First-principles data

Within r2SCAN+rVV10, the (111) RuBa6Po2 surface (space group Fm-3m) is found to have a work function Φ of 2.33 eV.
Interstitial H in MgSiP2 (space group Pna21) (in the growth that favours it most) was studied in r2SCAN with HSE06 band edges, where its defect formation energy at the valence band maximum (q = +1) equals 0.20 eV, its defect formation energy at the valence band maximum (q = 0) equals 2.59 eV and its defect formation energy at the valence band maximum (q = -1) equals 3.39 eV.
Within r2SCAN with HSE06 band edges, Ca on Zn's site in CaZnF4 (space group I41/a) is found to have a N_unpaired (q = +1) of 1 and a N_unpaired (q = 0) of 0.00.
Au4Pd2Hf (space group C2/m) was studied in r2SCAN, where its DOS at the Fermi level (SOC included) equals 0.40 per eV per atom.
SbGaO2S (space group P4mm) was studied in LDA, where its lowest q = 0 optical phonon frequency ν_opt (minus sign if imaginary) equals 83.88 cm⁻¹.
Within LDA, Y2S (space group P6_3mc) is found to have an E_f of -1.48 eV per atom.
the (11-20) Co5Rh2 surface (space group R-3m) (3.8 Å film) was studied in PBEsol, where its average nearest-neighbor distance equals 2.341 Å, its slab thickness between the outermost nuclei equals 2.520 Å and its minimum atomic pair distance r_min equals 2.214 Å.
Sc3GaInN5 (space group Imm2) was studied in r2SCAN, where its mean atomic volume equals 11.3 Å³ per atom.
Ag3Tb2RbTe5 (space group Cmcm) was studied in r2SCAN+rVV10, where its K/μ equals 1.90, its longitudinal wave speed cL equals 3.05 km/s, its vt equals 1.69 km/s, its mean sound velocity vm equals 1.89 km/s, its TD equals 180 K and its κL,min equals 0.37 W/m·K.
Within G0W0 with spin-orbit coupling, SnBeAg2S4 (space group I-4) is found to have a calculated band-gap energy of 2.15 eV.
Ta4Cu2O11 (space group C2/c) was studied in r2SCAN shifted to the HSE06 gap, where its calculated excess of the optical onset over the energy gap equals 0.30 eV, its direct absorption onset at α = 10 μm⁻¹ equals 3.37 eV, its optical absorption coefficient for vertical transitions at a wavelength of 589 nm equals 0.00 per μm and its η_max of an ideal 0.5 μm thick solar cell (direct transitions only) equals 6.0 %.
a-Se88Si12 was studied in r2SCAN with HSE06's shift (remark: a learned potential made the glass), where its index of refraction at 1550 nm equals 2.457.
Mo5CaO8 (space group P2_1/c) was studied in r2SCAN, where its mean atomic volume equals 11.5 Å³ per atom.
FeWV (space group P4/nmm) was studied in r2SCAN, where its spontaneous magnetization equals 0.46 T and its spin polarization at EF equals 0.0 %.
Se-site Sb in ZrSe3 (space group P2_1/m) (site 2e at 0.61 0.25 0.83) was studied in DD-RSH-CAM, where its (0/−) charge transition level above the VBM equals 0.74 eV and its (0/−) charge transition level below the CBM equals 0.37 eV.
Within r2SCAN, Ni7La2 (space group R-3m) is found to have a mean atomic volume of 14.7 Å³ per atom. In the lab, Ni7La2 (P63/mmc) shows a volume of 15.21 Å³/atom (diffraction).